DFT results

formula; space group; experimental value; functional; enthalpy of formation [eV/atom]
Sr2TaN3; C2/c, no. 15; -; r²SCAN+rVV10; -1.40
Pb3MnBr8; C222, no. 21; -; r²SCAN+U+rVV10; -1.05
Cs4Sn2Ge7; Fmm2, no. 42; -; HSE06; -0.17
TaV2C2; R-3m, no. 166; -; PBEsol; -0.58
SrLaPt2As2; P-3m1, no. 164; -; r2SCAN; -1.33
TlCu5V3O13; P-1, no. 2; -; r2SCAN; -1.62
FrV(PO4)2; C2/m, no. 12; -; r²SCAN+U; -2.42
LaPt3Ga5; Pnma, no. 62; -; r2SCAN; -0.88
K2CeYO4; P2/m, no. 10; -; r²SCAN+U; -3.02
Sr3YO4; Pm-3m, no. 221; -; r2SCAN; -2.91
Hf6FeSb2; P-62m, no. 189; -; r2SCAN; -0.44
Cs3CaMg2Br9; P-3m1, no. 164; -; r²SCAN+rVV10; -2.01
manganese titanate-II; -; MnTiO3 (pyrophanite, R-3): formation enthalpy = -1350.7 kJ/mol, or -2.7998 eV/atom (298 K); r²SCAN+U; -2.80
TaRu2P; Cmcm, no. 63; -; r2SCAN; -0.61
demicheleite-(Br) (bismuth sulfobromide); -; formation enthalpy = -168 kJ/mol (at 298 K, from decomposition pressures); vdW-DF2; -0.59
ZnGa2AlAs4; I-42m; -; r2SCAN; -0.38